Simulation summary

formula	symmetry	system	theory	remark	result	measured
Li₂MgSi	P-43m	Si interstitial, growth conditions giving the lowest defect formation energy	r2SCAN with HSE06 band edges	further charges may be stable	formation energy in the +2 charge state with the Fermi level at the valence band maximum 3.15 eV; formation energy in the +1 charge state with the Fermi level at the valence band maximum 2.96 eV; formation energy in the 0 charge state with the Fermi level at the valence band maximum 3.08 eV	-
ScZr4Ti3Fe16	P-43m	-	GGA-PBEsol	-	ΔHf -0.3 eV per atom	-
Br₆IrK₂Na	R-3	-	r2SCAN+rVV10	-	me* (DOS) 2.1 mₑ; effective density of states in the conduction band at room temperature 7.9e+19 cm^-3; energy separation to the next conduction band 0.54 eV; hole effective mass mh* 2.8 mₑ; hole DOS effective mass 5.3 mₑ; valence band effective density of states Nv at room temperature 3e+20 cm^-3	-
Bi₄O₇	P-1	-	r2SCAN+rVV10	-	incompressibility 91 GPa	bulk modulus 101 GPa (synchrotron powder XRD in a diamond anvil cell)